ZrScN2 [No. 123]; DFT-PBE; density of states within about 0.4 eV of the Fermi energy 0.220 states/eV per atom
Ag3Pd [No. 221]; DFT (LDA); density of states within about 0.4 eV of the Fermi energy 0.280 states/eV per atom; alloy formation energy referenced to the Fm-3m phases of silver and palladium -47.06 meV atom⁻¹
padmaite (PdBiSe); AM05; density of states within about 0.4 eV of the Fermi energy 0.412 states/eV per atom
Ti3WSi8 [No. 6], Sn(Si) center (next to 4 Si and 4 Ti), sublattice concentration 1/32; DFT-r2SCAN; density of states within about 0.4 eV of the Fermi energy 0.380 states/eV per atom
WMoTe4 [No. 6]; DFT (LDA); density of states within about 0.4 eV of the Fermi energy 0.341 states/eV per atom
columbium; DFT-PBEsol; density of states within about 0.4 eV of the Fermi energy 1.349 states/eV per atom; free-carrier plasma energy averaged over all directions 9.417 eV; mean ρ_0 × λ over crystal directions 3.841 10⁻¹⁶ Ω m²; vs observed: plasma energy 7.91 eV (from infrared Drude fit, optical), product of resistivity and mean free path 3.7 10⁻¹⁶ Ω m² (the empirical constant of Goodman and Kuhn)
hcp Pd [P63/mmc], (10-10) surface, 7.1 Å film; DFT-PBEsol; density of states within about 0.4 eV of the Fermi energy 1.722 states/eV per atom
Zn2SeO [No. 115]; DFT-PBEsol (remark: doubtful); density of states within about 0.4 eV of the Fermi energy 0.037 states/eV per atom